1. Al6 Ga6 Li1 Tb4 (Im3̄m, #229): r2SCAN, quasi-harmonic to first order, at constant pressure, with the electrons' part, if any constant-pressure heat capacity C_p at 300 K computed with the r2SCAN functional 408 J/(mol K)
2. Al1 Si1 Zr2 (Amm2, #38): r2SCAN, quasi-harmonic to first order, at constant pressure, with the electrons' part, if any constant-pressure heat capacity C_p at 300 K computed with the r2SCAN functional 90.8 J/(mol K)
3. Al1 Fe2 V1 (Fm3̄m, #225): r2SCAN, quasi-harmonic to first order, at constant pressure, with the electrons' part, if any constant-pressure heat capacity C_p at 300 K computed with the r2SCAN functional 85.6 J/(mol K)
4. calcite-type GaBO3 (R-3c): r2SCAN, quasi-harmonic to first order, at constant pressure, with the electrons' part, if any constant-pressure heat capacity C_p at 300 K computed with the r2SCAN functional 76.0 J/(mol K)
5. Be2 Mg1 N2 (P3̄m1, #164): r2SCAN, quasi-harmonic to first order, at constant pressure, with the electrons' part, if any constant-pressure heat capacity C_p at 300 K computed with the r2SCAN functional 73.0 J/(mol K)
6. Au3 Bi4 Lu3 (I4̄3d, #220): r2SCAN, quasi-harmonic to first order, at constant pressure, with the electrons' part, if any constant-pressure heat capacity C_p at 300 K computed with the r2SCAN functional 253 J/(mol K)
7. O4 Rh1 Ta1 (I4₁md, #109): r2SCAN, quasi-harmonic to first order, at constant pressure, with the electrons' part, if any constant-pressure heat capacity C_p at 300 K computed with the r2SCAN functional 110.4 J/(mol K)
8. C3 Mo2 Y2 (C2/m, #12): r2SCAN, quasi-harmonic to first order, at constant pressure, with the electrons' part, if any constant-pressure heat capacity C_p at 300 K computed with the r2SCAN functional 140.0 J/(mol K)
9. Be3 Po1 Te2 (P3m1, #156): r2SCAN+rVV10, quasi-harmonic to first order, at constant pressure, with the electrons' part, if any constant-pressure heat capacity C_p at 300 K computed with the r2SCAN functional 126.6 J/(mol K)
10. BeB2O4 (Cc): r2SCAN, quasi-harmonic to first order, at constant pressure, with the electrons' part, if any constant-pressure heat capacity C_p at 300 K computed with the r2SCAN functional 80.5 J/(mol K)
11. B8 Hf1 Ti3 (P6/mmm, #191): r2SCAN, quasi-harmonic to first order, at constant pressure, with the electrons' part, if any constant-pressure heat capacity C_p at 300 K computed with the r2SCAN functional 182 J/(mol K)
12. Pd3Hg5Te (P-4m2): r2SCAN+rVV10, quasi-harmonic to first order, at constant pressure, with the electrons' part, if any constant-pressure heat capacity C_p at 300 K computed with the r2SCAN functional 227.7 J/(mol K)
13. rocksalt ScSb (Fm3̄m, #225): r2SCAN, quasi-harmonic to first order, at constant pressure, with the electrons' part, if any constant-pressure heat capacity C_p at 300 K computed with the r2SCAN functional 48.4 J/(mol K)
14. Nd1 O4 Ta1 (I222, #23): r2SCAN, quasi-harmonic to first order, at constant pressure, with the electrons' part, if any constant-pressure heat capacity C_p at 300 K computed with the r2SCAN functional 117.0 J/(mol K); vs experiment: Nd1 O4 Ta1 (C2/c): heat capacity = 121.4 J/(mol K) (powder, 298.15 K, adiabatic calorimetry)
15. Ca2 Ni3 O8 (C2/m, #12): r2SCAN, quasi-harmonic to first order, at constant pressure, with the electrons' part, if any constant-pressure heat capacity C_p at 300 K computed with the r2SCAN functional 234 J/(mol K)
16. PtTiO4 (I41md): r2SCAN, quasi-harmonic to first order, at constant pressure, with the electrons' part, if any constant-pressure heat capacity C_p at 300 K computed with the r2SCAN functional 109.8 J/(mol K)
17. Cu4 Sr1 Zn2 (P2₁/c, #14): r2SCAN, quasi-harmonic to first order, at constant pressure, with the electrons' part, if any constant-pressure heat capacity C_p at 300 K computed with the r2SCAN functional 175.0 J/(mol K)
18. C15 CaNi₂: r2SCAN, quasi-harmonic to first order, at constant pressure, with the electrons' part, if any constant-pressure heat capacity C_p at 300 K computed with the r2SCAN functional 73.8 J/(mol K)
19. B1 TaC: r2SCAN, quasi-harmonic to first order, at constant pressure, with the electrons' part, if any constant-pressure heat capacity C_p at 300 K computed with the r2SCAN functional 38.0 J/(mol K); vs experiment: heat capacity = 36.8 J/(mol K) (B1, 298 K)
20. Mg1 O6 Pt3 (Cmmm, #65): r2SCAN, quasi-harmonic to first order, at constant pressure, with the electrons' part, if any constant-pressure heat capacity C_p at 300 K computed with the r2SCAN functional 182 J/(mol K)
21. Ba1 Mg2 O7 Si2 (C2/c, #15): r2SCAN, quasi-harmonic to first order, at constant pressure, with the electrons' part, if any constant-pressure heat capacity C_p at 300 K computed with the r2SCAN functional 208 J/(mol K)
22. Gd2 Ni7 (R3̄m, #166): r2SCAN, quasi-harmonic to first order, at constant pressure, with the electrons' part, if any constant-pressure heat capacity C_p at 300 K computed with the r2SCAN functional 220.5 J/(mol K)
23. B8 Cu4 Ti5 (Immm, #71): r2SCAN, quasi-harmonic to first order, at constant pressure, with the electrons' part, if any constant-pressure heat capacity C_p at 300 K computed with the r2SCAN functional 301 J/(mol K)
24. Os11IrSi12 (P1): r2SCAN, quasi-harmonic to first order, at constant pressure, with the electrons' part, if any constant-pressure heat capacity C_p at 300 K computed with the r2SCAN functional 526 J/(mol K)
25. SrV4O10 (P-1): r2SCAN, quasi-harmonic to first order, at constant pressure, with the electrons' part, if any constant-pressure heat capacity C_p at 300 K computed with the r2SCAN functional 278 J/(mol K)
26. Ag2 Ge1 S3 (P2₁/c, #14): r2SCAN, quasi-harmonic to first order, at constant pressure, with the electrons' part, if any constant-pressure heat capacity C_p at 300 K computed with the r2SCAN functional 141.6 J/(mol K)
27. B2 Ni1 O6 Zr1 (R3̄, #148): r2SCAN, quasi-harmonic to first order, at constant pressure, with the electrons' part, if any constant-pressure heat capacity C_p at 300 K computed with the r2SCAN functional 159 J/(mol K)
28. As1 Mn4 Sb3 (P6̄m2, #187): r2SCAN, quasi-harmonic to first order, at constant pressure, with the electrons' part, if any constant-pressure heat capacity C_p at 300 K computed with the r2SCAN functional 199.2 J/(mol K)
29. SnV2I6 (P-31m): r2SCAN+rVV10, quasi-harmonic to first order, at constant pressure, with the electrons' part, if any constant-pressure heat capacity C_p at 300 K computed with the r2SCAN functional 222.3 J/(mol K)
30. Ca1 Ge1 Te2 (Pm, #6): r2SCAN+rVV10, quasi-harmonic to first order, at constant pressure, with the electrons' part, if any constant-pressure heat capacity C_p at 300 K computed with the r2SCAN functional 97.6 J/(mol K)
31. Cr1 Sc1 Sn1 V1 (F4̄3m, #216): r2SCAN, quasi-harmonic to first order, at constant pressure, with the electrons' part, if any constant-pressure heat capacity C_p at 300 K computed with the r2SCAN functional 95.2 J/(mol K)
32. B2 Ca3 O6 (Pnnm, #58): r2SCAN, quasi-harmonic to first order, at constant pressure, with the electrons' part, if any constant-pressure heat capacity C_p at 300 K computed with the r2SCAN functional 187 J/(mol K); vs experiment: B2 Ca3 O6 (R-3c): heat capacity = 187.9 J/(mol K) (298 K)